Calculated properties

BaTiSi3O9 (P-6c2) / r2SCANh / effective isotropic shear modulus μ: 63.4 GPa / orientation-averaged Young's modulus: 162 GPa / isotropic Poisson's ratio: 0.281 / elastic constant C11: 201 GPa / elastic constant C12: 70.5 GPa / elastic constant C13: 86.0 GPa
MgCa2Si2O7 (No. 113) / PBE / effective isotropic shear modulus μ: 31.9 GPa / orientation-averaged Young's modulus: 85.0 GPa / isotropic Poisson's ratio: 0.333 / elastic constant C11: 137 GPa / elastic constant C12: 85.1 GPa / elastic constant C13: 45.1 GPa [measured: C11 175 GPa (295 K, piezoelectric resonance), C13 66 GPa (295 K, piezoelectric resonance)]
filled skutterudite Fe4CeP12 / RPBE / effective isotropic shear modulus μ: 128 GPa / orientation-averaged Young's modulus: 299 GPa / isotropic Poisson's ratio: 0.170 / elastic constant C11: 332 GPa / elastic constant C12: 60.7 GPa / elastic constant C13: 60.7 GPa
NaOsO3 (Pnma) / MS2 / effective isotropic shear modulus μ: 96.3 GPa / orientation-averaged Young's modulus: 242 GPa / isotropic Poisson's ratio: 0.257 / elastic constant C11: 292 GPa / elastic constant C12: 74.9 GPa / elastic constant C13: 150 GPa
zinc-blende GaSb (No. 216) / HSE06+D3 / effective isotropic shear modulus μ: 37.5 GPa / orientation-averaged Young's modulus: 93.3 GPa / isotropic Poisson's ratio: 0.244 / elastic constant C11: 94.8 GPa / elastic constant C12: 43.6 GPa / elastic constant C13: 43.6 GPa [measured: shear modulus 34.2 GPa (isotropic average of measured elastic constants), Young's modulus 76 GPa (sphalerite), Poisson's ratio 0.31 (zincblende), C11 88.49 GPa (zincblende, single crystal, 298 K), C12 40.23 GPa (single crystal, 300 K)]
CaFeSi2O6 (C2/c) / rVV10 / effective isotropic shear modulus μ: 58.1 GPa / orientation-averaged Young's modulus: 150 GPa / isotropic Poisson's ratio: 0.291 / elastic constant C11: 227 GPa / elastic constant C12: 93.1 GPa / elastic constant C13: 69.5 GPa [measured: shear modulus 61 GPa (hedenbergite)]
tetragonal MoBaO4 / revPBE / effective isotropic shear modulus μ: 20.0 GPa / orientation-averaged Young's modulus: 52.7 GPa / isotropic Poisson's ratio: 0.316 / elastic constant C11: 77.5 GPa / elastic constant C12: 37.7 GPa / elastic constant C13: 33.4 GPa
alpha-quartz-type GaAsO4 (No. 152) / PBEsol / effective isotropic shear modulus μ: 20.9 GPa / orientation-averaged Young's modulus: 52.0 GPa / isotropic Poisson's ratio: 0.247 / elastic constant C11: 49.9 GPa / elastic constant C12: 20.3 GPa / elastic constant C13: 22.0 GPa [measured: C11 59.32 GPa (single crystal, Brillouin spectroscopy), C12 21.1 GPa (single crystal, Brillouin spectroscopy)]